DFT results

DFT (r2SCAN) run on ordered Si0.5Sn0.5 [Iba2] (remark: without LO-TO splitting) finished: top optical phonon = 404 cm-1
DFT (r2SCAN) run on calcium gallium nitride (Ca3Ga2N4) [C2/m] (remark: without LO-TO splitting) finished: top optical phonon = 653 cm-1
MACE-MPA-0+D3(BJ) (machine-learned potential) run on C14H10 [P21], at 1.5 GPa (remark: doubtful: it relaxed to a cell whose proportions differ from the given one's by over 8%; without LO-TO splitting) finished: top optical phonon = 3185 cm-1; vs experiment: C14H10 (P21) at ambient pressure: highest zone-centre phonon = 3088 cm⁻¹ (295 K, Raman scattering)
DFT (r2SCAN) run on copper aluminum ditelluride [R3m], +4.5% uniaxial strain along [1-100] (remark: without LO-TO splitting) finished: top optical phonon = 362 cm-1
r2SCAN+D3(BJ) run on ZrAs2O6F2 [P-3m1] (remark: without LO-TO splitting) finished: top optical phonon = 1021 cm-1
DFT (r2SCAN) run on Ra2MgF6 [I4/mmm] (remark: without LO-TO splitting) finished: top optical phonon = 554 cm-1
DFT (PBEsol) run on Ta-Au compound TaAu3 [Pmmn] (remark: without LO-TO splitting) finished: top optical phonon = 171 cm-1
DFT (r2SCAN) run on ZrHfGe2O8 [Cm], at 10 GPa (remark: without LO-TO splitting) finished: top optical phonon = 847 cm-1